Computed values

Ga1.9Al0.1Se3 (Cc), random alloy by HSE06 -> computed band gap 2.14 eV
FrAcO2 (P6_3/mmc, No. 194) by HSE06 -> computed band gap 3.70 eV
Y9InSi3S21 (R3) by HSE06 -> computed band gap 3.00 eV
WRh2Cu (I4/mmm) by HSEsol -> computed band gap 0.00 eV
VFeRhPt (Pmmm, No. 47) by TM (remark: doubtful) -> computed band gap 0.00 eV
Ti2Ge (I4/mcm, No. 140), in the Hf2Ge lattice by r²SCAN -> computed band gap 0.00 eV
Ni2CrAl3O8 (R-3m, No. 166) by PBEsol+DMFT -> computed band gap 3.08 eV
ZrTe (P-6m2), +1.2% uniaxial strain along [11-20] by r²SCAN-L -> computed band gap 0.00 eV
Ta5W4Pt(101) slab (P4/mmm, No. 123), film thickness 12.7 Å by HSE12 -> computed band gap 0.00 eV
BeV2O6 (C2/c) by r²SCAN -> computed band gap 2.93 eV
ZrPtS4 (P2/m, No. 10) by rVV10 -> computed band gap 0.62 eV
Ce2InS5 (Pbam, No. 55) by r²SCAN -> computed band gap 0.00 eV
RbNaCaH4 (I4mm) by evGW0@r²SCAN -> computed band gap 6.15 eV
ZnInAsTe (Pmn2_1, No. 31) by HSE06 -> computed band gap 1.24 eV
Na2Ni(PO4)F (P2_1/c, No. 14) by HSE06 -> computed band gap 5.60 eV
SiP (R-3m, No. 166), +2% (0001) biaxial strain by sX-LDA -> computed band gap 0.46 eV [lab value: unstrained SiP (Cmc21): band gap 1.71 eV]